[HSE06] wurtzite AlN (P63mc): V/N = 10.4 Å³ per atom; vs lab value: volume 10.43 Å³/atom (diffraction)